Computed values

Calculations on Fe3CoPt4Ni4 [Pmm2, orthorhombic] (+1.8% shear strain between [001] and [100]) with DFT-PBEsol yield a calculated Eg of 0.0 eV.
Calculations on Ag2GaBS4 [I-4, tetragonal] with DFT-HSE06 yield a calculated Eg of 2.8 eV.
With DFT-HSE06, we obtain for CaLa2Zn [P4mm, tetragonal] a calculated Eg of 0.0 eV.
Calculations on VO2 (vanadium(IV) oxide) [P-1, triclinic] with DFT-HSE06 yield a calculated Eg of 2.4 eV. In experiments on it, the band gap is 0.6 eV (infrared micro-reflectance and micro-ellipsometry).